Computed values

Mg7NiO8 (space group P4/mmm, No. 123), temperature: 300, grain: 20 | Boltzmann equation in PET-OMat, on a structure that the potential relaxed and DFT didn't | average κL at room temperature (MLIP, BTE): 23.63 W/m-K | lattice thermal conductivity along the most conductive direction at room temperature from the Boltzmann transport equation with a machine-learned potential: 24.29 W/m-K | smallest eigenvalue of κ_lat (ML potential, phonon BTE, T = 300 K): 22.31 W/m-K | κL anisotropy (max/min) at room temperature from the phonon BTE with an ML potential: 1.09 | mean lattice contribution to the thermal conductivity at room temperature with all elements monoisotopic (Boltzmann equation, machine-learnt potential): 24.96 W/m-K | MLIP-predicted mean relative line width of the phonon modes at room temperature from the Peierls-Boltzmann equation: 1.09 %
NdTbO2(CN2) (space group P3m1) | r2SCAN (remark: 4f levels left out) | energy above the hull (EAH): 11 meV atom⁻¹ | ρ_calc: 5.96 g/cm3
Ba4RhAu (space group C2/c) | r2SCAN+rVV10 | magnetic polarization J: 0.017 T | spin polarisation at the Fermi level: -3 %
RbBaPuO4 (space group I4mm) | r2SCAN+U | occupation n_5f per Pu atom: 4.7 | DOS-weighted average of E − E_VBM over occupied Pu 5f states: -1.55 eV | occupation n_2p per O atom: 4.9 | DOS-weighted average of E − E_VBM over occupied O 2p states: -2.18 eV
Hf4C2BiTe (space group P-6m2) | r2SCAN | width of the hyperbolic frequency range: 0.00 eV | average interband contribution to Im(ε) in the 800–2500 nm range: 32
LaScZr2P4 (space group P2/m, No. 10), 1 + 1 superlattice | HSE06 | average DOS within approximately ±0.4 eV of the Fermi level: 0.311 states/eV per atom
zinc blende BP (space group F-43m, No. 216) | vdW-DF2 | bulk modulus K: 147 GPa [measured: bulk modulus = 173 GPa]
ZnAlPSe (space group R3m), (11-20) surface, ending in ZnAlPSe over ZnAlPSe, from the bulk band edges | HSE06 | surface ionization energy: 6.2 eV
SrF2(111) on top of KLaO2(0001) | r2SCAN+rVV10 | ideal work of separation (W_sep): 0.188 J m-2 | smallest cross-interface atomic separation: 2.76 Å | interface dipole potential step ΔV: 0.477 eV
Cs2SbCl4F2 (space group P-1, No. 2) | r2SCAN+rVV10 | formation energy from the elements: -2.0 eV/atom
BaIr6Ga12 (space group R-3m, No. 166) | r2SCAN | average interband contribution to Im(ε) in the 800–2500 nm range: 29
Zr2GeO6 (space group P42/nmc, No. 137) | r2SCAN | formation energy from the elements: -3.0 eV/atom
ZrRhAl (space group Pnma, No. 62) | r2SCAN | reflectance at 450 nm: 51 % | reflectance at 550 nm: 53 % | reflectance at 633 nm: 55 % | reflectance at 650 nm: 55 %
Ca2Rh3O8 (space group C2/m, No. 12), (110) facet, top layer O, then O and Ca | r2SCAN | surface formation energy: 1.2 J m-2
C4H14F2N2O10P2U2 (space group P-1, No. 2) | r2SCAN+rVV10 | occupation n_5f per U atom: 2.6 | DOS-weighted average of E − E_VBM over occupied U 5f states: -1.54 eV | occupation n_2p per C atom: 2.9 | DOS-weighted average of E − E_VBM over occupied C 2p states: -4.73 eV | occupation n_3p per P atom: 1.4 | DOS-weighted average of E − E_VBM over occupied P 3p states: -4.96 eV
F-43m AlP(100) on Pnma CuSbS2(001) | r2SCAN+rVV10 | ideal work of separation (W_sep): 1.91 J m-2 | smallest cross-interface atomic separation: 2.13 Å | interface dipole potential step ΔV: 1.32 eV
Ca5Au2Cd (space group I4/mcm, No. 140) | r2SCAN | unscreened intraband plasma energy: 3.20 eV | lowest bare plasma energy over all polarisations: 2.99 eV | energy of the lowest plasmon mode: 8.65 eV | quasi-static Q_LSPR (−ε1/ε2) at 633 nm: 1.2 | αs (opaque sample): 28 % | luminous transmittance T_lum for a 10 nm thin film: 46 %
Ni2B (space group Fddd) | r2SCAN | volume: 9 Å^3/atom [measured: Ni2B (I4/mcm): volume = 8.82 Å³/atom (diffraction)]
Si5CGe4 (space group I-4m2, No. 119), at 3 GPa | MACE-MPA-0 (machine-learned potential) | lowest q = 0 optical phonon frequency ν_opt (minus sign if imaginary): 73.08 cm⁻¹
Y3BiS6 (space group P21/m, No. 11) | r2SCAN | energy offset between the first and second valence bands: 0.05 eV
ZrCoZn (space group Cmcm), -1.6% uniaxial strain along [001] | r2SCAN | lattice parameter along the a axis: 4.024 Å | unit-cell edge length b: 8.984 Å | c: 5.004 Å | ρ_calc: 7.914 g/cm3 | ⟨dNN⟩: 2.567 Å | shortest Zr–neighbor distance in the first coordination shell: 2.678 Å
MgMnIrPt (space group F-43m) | MACE-MPA-0 (machine-learned potential) (remark: not the ground state) | lowest q = 0 optical phonon frequency ν_opt (minus sign if imaginary): 135.9 cm⁻¹
Ta(110) contact to GaS monolayer | r2SCAN+rVV10 with HSE06 band edges (remark: the sheet didn't stay whole; this method failed a lab check: a barrier's change between two contacts, against spectra) | n-type Schottky barrier: 1.64 eV | p-type Schottky barrier: 1.63 eV
α-quartz GeO2 (space group P3121), Al on Ge's site next to interstitial H | r2SCAN | (0/+) charge transition level above the VBM: 0.06 eV
HfPtGe (space group Pnma, No. 62), free holes | HSE06 + SOC | thermopower S with 1e+18 carriers/cm³ at 900 K: -21 μV/K | thermopower S with 1e+19 carriers/cm³ at 900 K: -19 μV/K | thermopower S with 1e+20 carriers/cm³ at 900 K: 0 μV/K | thermopower S with 1e+21 carriers/cm³ at 900 K: 74 μV/K
La3AlTiS7 (space group P63, No. 173) | r2SCAN | bulk modulus K: 59 GPa
Sr2CuO2F2 (space group I4/mmm, No. 139) | r2SCAN+U | magnetic moment: 0.0 μ_B/atom
C8H8O4W (space group Aea2, No. 41) | r2SCAN+rVV10 | bulk modulus divided by modulus of rigidity: 2.16 | longitudinal elastic wave velocity (vl): 2.54 km/s | sound velocity vT (shear mode): 1.36 km/s | average sound speed v_avg: 1.52 km/s | Debye temperature: 203 K | amorphous limit of the lattice thermal conductivity: 0.59 W/m-K
Ta6Co16Ge7 (space group Fm-3m) | r2SCAN (remark: metallic, and in good metals electrons carry most of the heat) | bulk modulus divided by modulus of rigidity: 1.88 | longitudinal elastic wave velocity (vl): 5.70 km/s | sound velocity vT (shear mode): 3.18 km/s | average sound speed v_avg: 3.54 km/s | Debye temperature: 454 K | amorphous limit of the lattice thermal conductivity: 1.2 W/m-K
Lu2Rh3Cd (space group P-3m1, No. 164) | r2SCAN | PDOS(EF) of lutetium 5d orbitals per eV per atom of Lu: 0.19 | PDOS(EF) of lutetium 4f orbitals per eV per atom of Lu: 0.002 | PDOS(EF) of rhodium 4d orbitals per eV per atom of Rh: 0.12 | PDOS(EF) of cadmium 4d orbitals per eV per atom of Cd: 0.006
C12H12N4O7 (space group P21, No. 4) | r2SCAN+rVV10 | average volume of carbon atoms by Bader partitioning: 9.0 Å³ | average volume of hydrogen atoms by Bader partitioning: 5.1 Å³ | average volume of oxygen atoms by Bader partitioning: 15.9 Å³ | average volume of nitrogen atoms by Bader partitioning: 9.7 Å³
WSi2C3, (010)-oriented slab, about 14 Å thick (on the ordered crystal's own axes), with Sn for the outermost C | PBEsol | average DOS within approximately ±0.2 eV of the Fermi level: 0.353 states/eV per atom